| Crystal | Space group | Case | Functional | Remark | Result | experiment |
|---|---|---|---|---|---|---|
| EuHCl | P4/nmm | at 300 K | DFT (r2SCAN) | - | frequency below which heat is carried (50%) 59 cm-1; frequency below which heat is carried (90%) 110 cm-1 | - |
| Mn2SiO4 | I-42d | - | DFT (r2SCAN) | - | shear modulus 26 GPa; Young's modulus 74 GPa | Mn2SiO4 (Pnma): shear modulus 54.6 GPa (ultrasonic resonance) |
| P213 CoSi(110) on P21/c As2Se3(010) | - | - | r²SCAN+rVV10 | - | shortest distance across 2.28 Å; interface dipole -0.207 eV | - |
| α-SnO | P4/nmm | vacancy of Sn next to a vacancy of Sn | hybrid DFT (HSE06) | the host may rearrange around v_Sn–v_Sn(-2); shallow levels aren't counted | highest stable charge -2 e | - |
| Ca3(BO3)2 | P-1 | - | DFT (r2SCAN) | - | r2SCAN gap without the coupling 4.71 eV | - |
| LaHBr2 | R3m | - | optB88-vdW | - | lowest optical phonon at the zone centre (negative if imaginary) 97.74 cm⁻¹ | - |
| Cr5B3 | I4/mcm | - | DFT (PBEsol) | - | energy of formation -0.47 eV/atom | formation enthalpy -248.9 kJ/mol, or -0.3225 eV/atom (tetragonal, 298 K) |
| PrDyO2(OH)2 | Pm | - | hybrid DFT (HSE06) | 4f levels left out | calculated band gap 5.37 eV | - |